DFT results

crystal  symmetry  case  functional  V/N [Å^3/atom]  experiment
FeYLa2Sr  P4/mmm, #123  -  DFT (r2SCAN)  35  -
SrLa2WO7  P21/c  -  DFT (r2SCAN)  14  -
CrY3Na4S8  R-3m, #166  -  DFT (r2SCAN)  22  -
Al2BiYO6  P21/m, #11  -  DFT (r2SCAN)  11  -
Cu3Pt2Ir2  C2/m, #12  -  hybrid DFT (HSE06)  14  -
SrYCu2O5  P4/mmm  -  DFT (r2SCAN)  12  -
CdCN2  R-3m  -1.5% biaxial strain in the (11-20) plane  DFT (PBEsol)  13  unstrained CdCN2 (R-3m): volume = 13.10 Å³/atom (diffraction)
Pt3SrAs  I4mm, #107  -  DFT (r2SCAN)  19  -